Simulation summary

BaAg4Sb2 (P42/mnm) | r2SCAN | plasma frequency 2.77 eV | rms Fermi velocity 5.73 ×10⁵ m/s | resistivity times mean free path 38.7 ×10⁻¹⁶ Ω m² | lowest plasma frequency 2.33 eV | highest plasma frequency 3.48 eV | resistivity times mean free path along best axis 25.4 ×10⁻¹⁶ Ω m²
orthorhombic In5Sb (Amm2, No. 38) | r2SCAN | plasma frequency 6.32 eV | rms Fermi velocity 10.6 ×10⁵ m/s | resistivity times mean free path 13.7 ×10⁻¹⁶ Ω m² | lowest plasma frequency 5.28 eV | highest plasma frequency 7.27 eV | resistivity times mean free path along best axis 10.9 ×10⁻¹⁶ Ω m²
monoclinic Fe2PtO (C2, No. 5) | r2SCAN | plasma frequency 2.61 eV | rms Fermi velocity 3.50 ×10⁵ m/s | resistivity times mean free path 30.1 ×10⁻¹⁶ Ω m² | lowest plasma frequency 2.17 eV | highest plasma frequency 3.31 eV | resistivity times mean free path along best axis 19.6 ×10⁻¹⁶ Ω m²
tetragonal Ti5NbRu4 (P4/mmm, No. 123) | r2SCAN | plasma frequency 4.08 eV | rms Fermi velocity 4.36 ×10⁵ m/s | resistivity times mean free path 14.0 ×10⁻¹⁶ Ω m² | lowest plasma frequency 3.06 eV | highest plasma frequency 4.50 eV | resistivity times mean free path along best axis 11.4 ×10⁻¹⁶ Ω m²
cubic CuMn2S4 (Fd-3m, No. 227) | r2SCAN | plasma frequency 2.23 eV | rms Fermi velocity 2.89 ×10⁵ m/s | resistivity times mean free path 32.6 ×10⁻¹⁶ Ω m² | spin polarisation of current 100 %
cubic Mg3PtN (Pm-3m, No. 221) | r2SCAN | plasma frequency 5.31 eV | rms Fermi velocity 7.00 ×10⁵ m/s | resistivity times mean free path 12.7 ×10⁻¹⁶ Ω m²
monoclinic iridium ditelluride (IrTe2) (C2/m, No. 12) | r2SCAN | plasma frequency 2.09 eV | rms Fermi velocity 4.84 ×10⁵ m/s | resistivity times mean free path 57.4 ×10⁻¹⁶ Ω m² | lowest plasma frequency 1.27 eV | highest plasma frequency 2.46 eV | resistivity times mean free path along best axis 44.3 ×10⁻¹⁶ Ω m² [expt.: IrTe2 (P-3m1): plasma energy = 4.84 eV (roughly, in the basal plane, at 300 K, by optical reflectance, on a single crystal)]
La3Pt2Sn3 (Cmcm) | r2SCAN | plasma frequency 2.43 eV | rms Fermi velocity 4.24 ×10⁵ m/s | resistivity times mean free path 37.2 ×10⁻¹⁶ Ω m² | lowest plasma frequency 1.77 eV | highest plasma frequency 2.91 eV | resistivity times mean free path along best axis 27.9 ×10⁻¹⁶ Ω m²
orthorhombic CaPdSn4 (Cmmm, No. 65) | r2SCAN | plasma frequency 4.88 eV | rms Fermi velocity 7.79 ×10⁵ m/s | resistivity times mean free path 17.2 ×10⁻¹⁶ Ω m² | lowest plasma frequency 2.87 eV | highest plasma frequency 5.79 eV | resistivity times mean free path along best axis 13.1 ×10⁻¹⁶ Ω m²
Np2MnIr3 (R-3m) | r2SCAN | plasma frequency 3.48 eV | rms Fermi velocity 3.02 ×10⁵ m/s | resistivity times mean free path 13.4 ×10⁻¹⁶ Ω m² | lowest plasma frequency 3.33 eV | highest plasma frequency 3.55 eV | resistivity times mean free path along best axis 12.9 ×10⁻¹⁶ Ω m²
orthorhombic Sc3RuPd2Ge3 (Amm2, No. 38) | r2SCAN | plasma frequency 3.53 eV | rms Fermi velocity 4.23 ×10⁵ m/s | resistivity times mean free path 17.9 ×10⁻¹⁶ Ω m² | lowest plasma frequency 1.79 eV | highest plasma frequency 5.14 eV | resistivity times mean free path along best axis 9.45 ×10⁻¹⁶ Ω m²
YbCuGe (P63/mmc) | r2SCAN | plasma frequency 3.05 eV | rms Fermi velocity 1.88 ×10⁵ m/s | resistivity times mean free path 14.2 ×10⁻¹⁶ Ω m² | lowest plasma frequency 2.05 eV | highest plasma frequency 3.44 eV | resistivity times mean free path along best axis 13.2 ×10⁻¹⁶ Ω m²
cubic TiZn2 (Fd-3m, No. 227) | r2SCAN | plasma frequency 4.11 eV | rms Fermi velocity 4.77 ×10⁵ m/s | resistivity times mean free path 14.4 ×10⁻¹⁶ Ω m² | spin polarisation of current 4 %
tetragonal Rh4ZnGe2 (P4/mmm, No. 123) | r2SCAN | plasma frequency 5.95 eV | rms Fermi velocity 7.71 ×10⁵ m/s | resistivity times mean free path 11.3 ×10⁻¹⁶ Ω m² | lowest plasma frequency 5.77 eV | highest plasma frequency 6.04 eV | resistivity times mean free path along best axis 10.9 ×10⁻¹⁶ Ω m²
orthorhombic Ag3ZnAl4 (Immm, No. 71) | r2SCAN | plasma frequency 6.08 eV | rms Fermi velocity 9.43 ×10⁵ m/s | resistivity times mean free path 13.7 ×10⁻¹⁶ Ω m² | lowest plasma frequency 5.99 eV | highest plasma frequency 6.21 eV | resistivity times mean free path along best axis 12.5 ×10⁻¹⁶ Ω m²
monoclinic Ba2RhGa2 (C2/m, No. 12) | r2SCAN | plasma frequency 2.67 eV | rms Fermi velocity 3.60 ×10⁵ m/s | resistivity times mean free path 26.1 ×10⁻¹⁶ Ω m² | lowest plasma frequency 1.71 eV | highest plasma frequency 3.63 eV | resistivity times mean free path along best axis 14.3 ×10⁻¹⁶ Ω m²